r²SCAN run on CaF2-type NiSi2, +4.5% shear deformation between [001] and [110] finished: average DOS within approximately ±0.2 eV of the Fermi level = 0.280 states/eV per atom, Fermi velocity averaged over the Fermi surface = 6.312 10⁵ m/s, orientationally averaged unscreened plasma frequency = 5.404 eV, orientation-averaged ρλ product = 13.35 10⁻¹⁶ Ω m², E(ε) − E(0) = 8.215 meV atom⁻¹, shearing stress = 4.245 GPa [measured: unstrained NiSi2 (Fm-3m): plasma energy 4.6 eV]
r²SCAN run on CsHg4As3 [P4/mmm, No. 123] (remark: doubtful) finished: average DOS within approximately ±0.2 eV of the Fermi level = 0.266 states/eV per atom